Computed values

cubic Pd7Ir [Fm-3m], Li_Ir center, 1-in-4 replacement
functional: DFT-r2SCAN
cell parameter a: 7.788 angstrom
average distance from the dopant site to its 12 nearest neighbors: 2.768 angstrom
ΔV_atom/V_atom: -0.001 %

Y3IrAu2In3 [P-62m]
functional: DFT-r2SCAN
cell parameter a: 7.671 angstrom
lattice parameter c: 3.946 angstrom
mass per unit volume: 9.887 g/cc
avg. NN distance rNN: 2.892 angstrom
smallest interatomic separation: 2.776 angstrom

hexagonal YSi2 [P6/mmm], Be_Si center, 1-in-16 replacement
functional: DFT-r2SCAN
cell parameter a: 4.036 angstrom
lattice parameter c: 4.003 angstrom
average distance from the dopant site to its 3 nearest neighbors: 2.239 angstrom
ΔV_atom/V_atom: -1.615 %

C3H3BrN2O3 [P21/m], at 6 GPa
functional: HSE06+D3
cell parameter a: 6.167 angstrom
lattice parameter b: 5.658 angstrom
lattice parameter c: 6.767 angstrom
mass per unit volume: 2.846 g/cc
avg. NN distance rNN: 1.265 angstrom
min. Br–1NN distance: 1.819 angstrom

CaPt3B [P4mm]
functional: DFT-r2SCAN
cell parameter a: 3.987 angstrom
lattice parameter c: 4.940 angstrom
mass per unit volume: 13.45 g/cc
avg. NN distance rNN: 2.265 angstrom

tetragonal Mg2Ge5ZnO8 [P4mm], P = 1 GPa
functional: r²SCAN+rVV10
cell parameter a: 3.721 angstrom
lattice parameter c: 15.33 angstrom
mass per unit volume: 4.736 g/cc
avg. NN distance rNN: 2.019 angstrom
min. O–1NN distance: 1.897 angstrom
largest O–ligand distance in the first coordination shell: 2.119 angstrom

La10OSe14 [I41/acd]
functional: AM05
cell parameter a: 15.789 angstrom
lattice parameter c: 20.861 angstrom
experiment: a = 15.92, c = 21.065 Å (293 K, diffraction)

LaIBr2 [Cmc21], +2% uniaxial strain along [100]
functional: r²SCAN+D3(BJ)
cell parameter a: 4.380 angstrom
lattice parameter b: 13.38 angstrom
lattice parameter c: 9.534 angstrom
mass per unit volume: 5.062 g/cc
avg. NN distance rNN: 3.093 angstrom
min. I–1NN distance: 3.313 angstrom

BaMgPt2In [I-4m2], Ni substituting for Pt, 25% Ni
functional: DFT-r2SCAN
cell parameter a: 4.417 angstrom
lattice parameter c: 11.77 angstrom
average distance from the dopant site to its 5 nearest neighbors: 2.681 angstrom
ΔV_atom/V_atom: -1.923 %

orthorhombic La3As2S [Immm]
functional: DFT-r2SCAN
cell parameter a: 4.318 angstrom
lattice parameter b: 6.101 angstrom
lattice parameter c: 12.92 angstrom
mass per unit volume: 5.839 g/cc
avg. NN distance rNN: 3.048 angstrom
smallest interatomic separation: 3.046 angstrom

Ca2Pt4ZnSi3 [P-4m2]
functional: DFT-r2SCAN
cell parameter a: 4.199 angstrom
lattice parameter c: 9.989 angstrom

Y3PtZn2 [P4/mmm]
functional: DFT-r2SCAN
cell parameter a: 3.550 angstrom
lattice parameter c: 10.50 angstrom
mass per unit volume: 7.435 g/cc
avg. NN distance rNN: 3.034 angstrom

monoclinic Pd2P2O7 [C2/c], Ga_Pd center (site 2 of 2), 1-in-8 replacement
functional: DFT-HSE06
cell parameter a: 13.07 angstrom
lattice parameter b: 5.375 angstrom
lattice parameter c: 8.211 angstrom
average distance from the dopant site to its 4 nearest neighbors: 1.922 angstrom
ΔV_atom/V_atom: -0.280 %

scheelite-type ZrGeO4, Si_Ge center, 25% Si substitution
functional: DFT-r2SCAN
cell parameter a: 4.846 angstrom
lattice parameter c: 10.58 angstrom
average distance from the dopant site to its 4 nearest neighbors: 1.665 angstrom
ΔV_atom/V_atom: -1.461 %

Ge2SeTe, nanosheet, bilayer, 180° twist, Se on top of Te
functional: rev-vdW-DF2
cell parameter a: 3.935 angstrom
avg. NN distance rNN: 2.689 angstrom
out-of-plane distance between the outermost atoms: 13.27 angstrom
distance between the centres of the two layers: 7.963 angstrom

C15 Al2Ce
functional: BLYP
cell parameter a: 8.104 angstrom
experiment: a = 8.06 Å (C15 (Cu2Mg type), diffraction)

barite-type SrSO4
functional: BEEF-vdW
cell parameter a: 8.494 angstrom
lattice parameter b: 5.498 angstrom
lattice parameter c: 7.023 angstrom
experiment: a = 8.377, b = 5.35, c = 6.873 Å (diffraction, on the paper's own axes)

tetragonal Sn2ZnSr2OS6 [P-42_1m]
functional: optB88-vdW
cell parameter a: 9.710 angstrom
lattice parameter c: 6.361 angstrom
experiment: a = 9.664, c = 6.33 Å (tetragonal)

monoclinic PtTiS3Te [Cm]
functional: r²SCAN+D3(BJ)
cell parameter a: 12.94 angstrom
lattice parameter b: 3.554 angstrom
lattice parameter c: 5.998 angstrom
mass per unit volume: 6.216 g/cc
avg. NN distance rNN: 2.403 angstrom
mean bond length at the Te site for 3-fold coordination: 2.704 angstrom

tetragonal perovskite TiBaO3, under uniaxial strain of -1.2% in the [110] direction
functional: DFT-PBEsol
cell parameter a: 3.938 angstrom
lattice parameter c: 4.065 angstrom
mass per unit volume: 6.143 g/cc
avg. NN distance rNN: 2.082 angstrom
min. Ti–1NN distance: 1.845 angstrom
mean strain normal to the load axis: 0.413 %
experiment: unstrained TiBaO3 (P4mm): density = 5.9 g/cm³; unstrained TiBaO3 (ferroelectric tetragonal perovskite, P4mm): a = 3.992, c = 4.036 Å (300 K)

hexagonal CuNiPdY3Si3 [P-6], ε_biax = -2.4% in the (0001) plane
functional: DFT-r2SCAN
cell parameter a: 6.770 angstrom
lattice parameter c: 3.901 angstrom
mass per unit volume: 6.215 g/cc
avg. NN distance rNN: 2.627 angstrom
min. Pd–1NN distance: 2.678 angstrom
largest Pd–ligand distance in the first coordination shell: 2.841 angstrom

vysotskite (PdS) [P4_2/m]
functional: LAK
cell parameter a: 6.620 angstrom
lattice parameter c: 6.761 angstrom
experiment: a = 6.43, c = 6.63 Å (tetragonal)

tetragonal ScSi2TaO8 [I-4]
functional: DFT-HSE06
cell parameter a: 4.652 angstrom
lattice parameter c: 10.32 angstrom

tetragonal Pd9MnSc2 [P4/mmm]
functional: DFT-r2SCAN
cell parameter a: 3.953 angstrom
lattice parameter c: 11.85 angstrom

monoclinic FeBaNO5 [Cm]
functional: PBE+U
cell parameter a: 5.720 angstrom
lattice parameter b: 14.61 angstrom
lattice parameter c: 6.376 angstrom
β (conventional cell): 90.10 °

PtRhCo8 [P4/m], +3% biaxial strain in the (001) plane
functional: DFT-r2SCAN
cell parameter a: 5.908 angstrom
lattice parameter c: 3.417 angstrom
mass per unit volume: 10.71 g/cc
avg. NN distance rNN: 2.492 angstrom
min. Rh–1NN distance: 2.563 angstrom
largest Rh–ligand distance in the first coordination shell: 2.600 angstrom

La5Si3 [I4/mcm]
functional: DFT-PBEsol
cell parameter a: 7.921 angstrom
lattice parameter c: 13.562 angstrom
experiment: a = 7.976, c = 14.107 Å (diffraction)

orthorhombic SnSi5 [Imm2]
functional: DFT-r2SCAN
cell parameter a: 3.966 angstrom
lattice parameter b: 11.91 angstrom
lattice parameter c: 5.636 angstrom
mass per unit volume: 3.233 g/cc
avg. NN distance rNN: 2.387 angstrom

monoclinic Mo2La2C3 [C2/m], ε_biax = +1.5% in the (100) plane
functional: DFT-r2SCAN
cell parameter a: 12.35 angstrom
lattice parameter b: 3.534 angstrom
lattice parameter c: 6.096 angstrom
mass per unit volume: 7.130 g/cc
avg. NN distance rNN: 2.225 angstrom
min. La–1NN distance: 2.598 angstrom

CaAl2Te4 [I422], +2% biaxial strain in the (110) plane
functional: DFT-HSE06
cell parameter a: 8.183 angstrom
lattice parameter c: 6.811 angstrom
mass per unit volume: 4.404 g/cc
avg. NN distance rNN: 2.750 angstrom
min. Te–1NN distance: 2.632 angstrom
largest Te–ligand distance in the first coordination shell: 2.643 angstrom

orthorhombic FeLi2Br4 [Cmmm], Cr_Fe center, 1-in-4 replacement
functional: DFT-HSE06
cell parameter a: 7.743 angstrom
lattice parameter b: 11.29 angstrom
lattice parameter c: 3.789 angstrom
average distance from the dopant site to its 6 nearest neighbors: 2.679 angstrom
ΔV_atom/V_atom: 0.344 %

In7AsSb6 [R3m]
functional: DFT-r2SCAN
cell parameter a: 4.594 angstrom
lattice parameter c: 78.72 angstrom
mass per unit volume: 5.573 g/cc
avg. NN distance rNN: 2.795 angstrom